Calculated properties

RhGeS3 (C2/m) | r²SCAN+rVV10 | average QTAIM atomic volume of Rh 15.8 Å³ | average QTAIM atomic volume of Ge 13.0 Å³ | average QTAIM atomic volume of S 23.8 Å³
Ag7ZnGa2Sn2 (Cmmm) | DFT (r2SCAN) | abs. cross section per particle volume (small sphere in water, 400–700 nm) 12 μm²/μm³ | abs. cross section per particle volume (small sphere in water, 700–1350 nm) 2.4 μm²/μm³
Au2AgZn (P4/mmm), under 3 GPa pressure | PET-MAD-S 1.6 (machine-learned potential) | mean atomic volume 16 A^3/atom
CrNiRhPt (Pmmm) | DFT (r2SCAN) (remark: metallic, and in good metals electrons carry most of the heat) | ratio of bulk modulus to shear modulus 1.82 | longitudinal wave speed cL 5.36 km/s | transverse sound velocity 3.02 km/s | average sound velocity 3.36 km/s | TD 422 K | minimum lattice thermal conductivity κ_min 1.1 W/m-K
Al2GeSe (I-42d), aluminum-site magnesium (Mg_Al), in the growth environment that most promotes this defect | r²SCAN with HSE06 band edges | defect formation energy at the valence band maximum (q = +1) 1.16 eV | defect formation energy at the valence band maximum (q = 0) 1.43 eV | defect formation energy at the valence band maximum (q = -1) 2.19 eV
BaF2(111)/hexagonal Si3N4(0001) interface, lattice match 2 | r²SCAN+rVV10 with HSE06 band edges | valence-band offset (BaF2 minus Si3N4) -4.49 eV | conduction-band offset (BaF2 minus Si3N4) -1.45 eV
GaAs (P2/m) | LDA (VWN) | mean density of states in a window of roughly ±0.2 eV centred on EF 0.461 states/eV per atom | average Fermi velocity 11.86 10⁵ m/s
In3IBr2 (I4/mmm) | r²SCAN+rVV10 | splitting of the top two valence bands 0.77 eV
La2O3-doped TeO2 glass (18.3 mol% La2O3) | r²SCAN+rVV10 (remark: a learned potential made the glass; this method failed its lab check; its conductivities tend to be low) | Allen–Feldman thermal conductivity κAF at T = 100 K 0.304 W/m-K | Allen–Feldman thermal conductivity κAF at T = 150 K 0.379 W/m-K | Allen–Feldman thermal conductivity κAF at T = 200 K 0.428 W/m-K | Allen–Feldman thermal conductivity κAF at T = 250 K 0.462 W/m-K | Allen–Feldman thermal conductivity κAF at T = 400 K 0.518 W/m-K | Allen–Feldman thermal conductivity κAF at T = 500 K 0.535 W/m-K
HfPdAg (I4mm), -1% [110] uniaxial strain | r²SCAN+rVV10 | mean density of states in a window of roughly ±0.2 eV centred on EF 0.342 states/eV per atom | average Fermi velocity 5.652 10⁵ m/s
TiCo6Ge6 (P6/mmm), -2.25% [0001] uniaxial strain, lateral dimensions fixed | PET-OMat-S (machine-learned potential) | elastic strain energy 8.737 meV/atom | tension-positive uniaxial stress -9.763 GPa
β-zinc oxalate, (001) surface, top layer O, then O and C, from the bulk band edges | hybrid DFT (HSE06) | conduction band minimum below the vacuum level 3.7 eV
β-niobium oxynitride | DFT (r2SCAN) | electron band mass 1.30 m₀
TaNb(PO4)3 (R3c) | DFT (r2SCAN) | cohesion energy calculated with SO coupling 6.06 eV atom⁻¹
Cs2NaLaH6 (Fm-3m) | PBEsol ΔSCF, scaled to measurement | est. first 4f-to-5d transition energy of Ce(III) in absorption 2.41 eV
BiInS3 (P21/m), (001) surface, ending in S over Bi, from the bulk band edges | r²SCAN+rVV10 | conduction band minimum below the vacuum level 4.7 eV
Sc12Cu6In (Im-3) | DFT (r2SCAN) | unscreened free-electron (Drude) plasma energy 1.63 eV | lowest-energy plasmon 12.97 eV | negative of the ratio of the real to the imaginary part of the permittivity at 633 nm 0.36 | solar absorptance at zero transmittance 41 % | fraction of daylight transmitted by a 10-nm-thick film 29 % | interband ε2 averaged over 800–2500 nm 44
Pt2CrSe6 (C2/m), at 600 K | r²SCAN+rVV10 | phonon frequency at which cumulative κ_lat reaches 50% of the total 50 cm⁻¹ | phonon frequency at which cumulative κ_lat reaches 90% of the total 94 cm⁻¹
ScAl3N4 (Cm), nitrogen vacancy (V_N), crystallographic site 2a located at 0.3, 0, 0.29 | r²SCAN with HSE06 band edges (remark: further charges may be stable) | ε(3+/2+) − Ev 1.48 eV | Ec − ε(3+/2+) 3.54 eV | ε(2+/1+) − Ev 1.93 eV | Ec − ε(2+/1+) 3.10 eV | ε(1+/0) − Ev 3.93 eV | Ec − ε(1+/0) 1.10 eV
BeGeSb2 (I-42d) | r²SCAN and r²SCAN+rVV10 | highest infrared-active longitudinal optical mode frequency 507 cm⁻¹
ZnO (F-43m), +2.4% uniaxial strain along [001] | PET-OMAD-S (machine-learned potential) | lowest ω_opt(Γ) (< 0 if imaginary) 371.6 cm⁻¹
ordered zinc blende InGaAs2, interstitial nickel diffusion, q=0 | hybrid DFT (HSE06) | Em (3D) 0.52 eV
orthoferrite TmFeO3, at 600 kelvin | r²SCAN+U | κL,a 2.7 W/m-K | b-axis lattice thermal conductivity 2.5 W/m-K | κL,c 2.6 W/m-K
Fe3Rh (P4/mmm) | DFT (r2SCAN) | bulk modulus 201 GPa